At the r2SCAN+rVV10 with HSE06 band edges level, interstitial Cu in beta-TeO2 [Pbca] (remark: further charges may be stable) shows a no. of unpaired e⁻ (charge +2) of 1, a no. of unpaired e⁻ (charge +1) of 0.00 and a no. of unpaired e⁻ (charge -1) of 0.00.
According to r2SCAN meta-GGA, LiHC₂O₂ [P1̄] has a mean onsite force constant of the lithium atoms of 69 N/m, a mean onsite force constant of the hydrogen atoms of 226 N/m, a mean onsite force constant of the carbon atoms of 840 N/m and a mean onsite force constant of the oxygen atoms of 415 N/m.
According to r2SCAN+rVV10 shifted to the HSE06 gap, C₁₈H₃₂Cl₂N₁₂O₄Zn [P1̄] has a refractive index at 589 nm for light polarized at 28° to b of 1.67, a n (λ = 589 nm, E at 27° to c) of 1.68 and a refractive index at 589 nm for light polarized at 48° to a of 1.71.
According to r2SCAN+rVV10, BaPdS2 [Cmcm] has a bandgap pressure coefficient αP of -87.5 meV/GPa, a calculated dE_g/d ln V of 4.25 eV, a calculated volume deformation potential of the minimum direct band gap of 4.25 eV and a bulk modulus of elasticity of 48.6 GPa.
According to r2SCAN meta-GGA, Cs₃AlO₃ [P2₁/c] has an ε∞ of 3.10, an ε_ion of 7.99, a n of 1.76, a birefringence magnitude of 0.043, an electronic zero-frequency reflectivity R(0) of 0.076 and an αe of 16.3 Å³ per formula unit.
According to r2SCAN+rVV10, C₂₄H₁₂ [P2₁/c] has a volume per atom of 9.4 A^3/atom. As measured, it has a volume of 9.85 Å³/atom (diffraction).
According to r2SCAN meta-GGA, Li₂AgSiO₄ [Pc] has a largest atomic magnetic moment of 0.22 μ_B, a magnetisation μ0M of 0.00 T and an energy change from FM to the most stable non-FM ordering of -71 meV per magnetic atom.
At the r2SCAN meta-GGA level, ZrPtZn₅ [P4/mmm] shows a bare intraband plasma frequency ħω_p of 4.93 eV, a minimum Drude plasma frequency over polarization directions of 4.72 eV, an energy of the lowest-lying plasmon of 14.45 eV, a −ε′/ε″ (633 nm) of 0.03, a solar absorptance of an opaque sample of 44 % and a light transmittance τv of a 10 nm layer of 34 %.
At the r2SCAN meta-GGA level, Sm10Au3As8O10 [I4/m] shows a shear modulus G of 37.2 GPa, an E of 98.5 GPa, a Poisson coefficient of 0.32, a D_calc of 7.90 g cm⁻³, a bulk modulus of elasticity of 91.7 GPa and an A^U of 2.2.
According to HSE06 hybrid DFT, RhPt₂Zn [C2/m] has a density of states N(E) averaged over approximately EF ± 0.4 eV of 0.530 states/eV per atom.
According to r2SCAN meta-GGA, SrAu5In [I-4m2] has a real permittivity ε′ at 633 nm of -11 and an absorptive part ε2 of the complex permittivity for 633 nm light of 23.
According to r2SCAN meta-GGA, SrPd₂SnP [P4/nmm] has an interband part of Im ε(ω) at a photon energy of 0.5 eV of 37, an interband part of Im ε(ω) at a photon energy of 0.75 eV of 28, an interband part of Im ε(ω) at a photon energy of 1 eV of 25, an interband part of Im ε(ω) at a photon energy of 1.25 eV of 21, an interband part of Im ε(ω) at a photon energy of 1.5 eV of 16 and an interband part of Im ε(ω) at a photon energy of 2 eV of 9.7.